BaNb2(CN)8 (space group P422) by DFT-PBEsol => volume per atom 15.7 Å^3/atom
B19 MoPt by MEAM (force field) => volume per atom 14.8 Å^3/atom
K2AgFeF6 (space group Fm-3m) by r²SCAN+U => volume per atom 15.8 Å^3/atom
rock salt LaTe by DFT-PBEsol => volume per atom 32.6 Å^3/atom [measured: volume 33.22 Å³/atom (diffraction)]
Cs2CuNbSe4 (space group Fddd) by DFT-PBE => volume per atom 35.5 Å^3/atom [measured: volume 33.39 Å³/atom (293 K, diffraction)]
Al2BP3 (space group P3m1) by PET-OMat-S (machine-learned potential) => volume per atom 17.8 Å^3/atom
Ra2MgF6 (space group I4/mmm) by r²SCAN0 => volume per atom 15.5 Å^3/atom
rock-salt PbSe (space group Fm-3m), at 2 GPa by PET-OMAD-S (machine-learned potential) => volume per atom 27.4 Å^3/atom [measured: PbSe (Fm-3m) at ambient pressure: volume 28.71 Å³/atom (diffraction)]
ZnSb2O6 (space group P42/mnm) by r²SCAN+rVV10 => volume per atom 11.2 Å^3/atom [measured: volume 11.19 Å³/atom (diffraction)]
Tl3BiSe3 (space group R3m) by r²SCAN+rVV10 => volume per atom 30.5 Å^3/atom
TbNiAl (space group P-62m) by DFT-r2SCAN => volume per atom 18.0 Å^3/atom [measured: volume 18.21 Å³/atom (diffraction)]
SbNS2Cl6 (space group Immm) by r²SCAN+D4 => volume per atom 25.7 Å^3/atom [measured: volume 26.22 Å³/atom (diffraction)]